DFT results

| crystal | space group | system | method | result | observed |
|---|---|---|---|---|---|
| ilmenite-type ZnTiO3 | R-3 | - | DFT (r2SCAN) | length of lattice vector a 5.071 Å; lattice parameter c 13.87 Å; mass density 5.199 g/cm³; mean NN distance 1.900 Å | a = 5.078, c = 13.924 Å (single crystal, single-crystal X-ray diffraction), density 5.12 g/cm³ (298 K) |
| GeSn9 | R3m | - | DFT (r2SCAN) | length of lattice vector a 4.588 Å; lattice parameter c 56.10 Å; mass density 5.559 g/cm³; mean NN distance 2.784 Å; minimum distance from Ge to its nearest neighbors 2.664 Å; first-shell Ge bond distance (max.) 2.760 Å | - |
| Ti5Al2CN2 | R-3m | Bi(Ti) (next to 6 N), 1 of 20 replaced | DFT (r2SCAN) | length of lattice vector a 3.055 Å; lattice parameter c 48.68 Å; average nearest-neighbor distance at the 6-coordinate dopant site 2.358 Å; relative change in volume per atom 3.692 % | - |
| RaAuSeF | P4/nmm | (110)-plane biaxial strain: -1% | hybrid DFT (HSE06) | length of lattice vector a 4.476 Å; lattice parameter c 9.335 Å; mass density 9.253 g/cm³; mean NN distance 2.744 Å; minimum distance from Ra to its nearest neighbors 2.728 Å; first-shell Ra bond distance (max.) 2.728 Å | - |
| Zn2SeTe | P3m1 | Br(Te) (site 4 of 4), 1 of 12 replaced | DFT (r2SCAN) | length of lattice vector a 4.172 Å; lattice parameter c 27.30 Å; average nearest-neighbor distance at the 4-coordinate dopant site 2.694 Å; relative change in volume per atom 0.386 % | - |
| Co3Pt2Cu | C2/m | (001)-plane biaxial strain: -0.75% | DFT (r2SCAN) | length of lattice vector a 8.395 Å; b-axis length 2.651 Å; lattice parameter c 7.384 Å; mass density 13.85 g/cm³; mean NN distance 2.503 Å; minimum distance from Pt to its nearest neighbors 2.585 Å | - |
| LaLuV2O8 | I-4m2 | (001)-plane biaxial strain: +0.5% | DFT (r2SCAN) | length of lattice vector a 7.284 Å; lattice parameter c 6.359 Å; mass density 5.353 g/cm³; mean NN distance 1.822 Å; minimum distance from La to its nearest neighbors 2.410 Å; first-shell La bond distance (max.) 2.534 Å | - |
| Ni2VPO7 | Cm | - | hybrid DFT (HSE06) | length of lattice vector a 6.296 Å; b-axis length 8.400 Å; lattice parameter c 4.718 Å | - |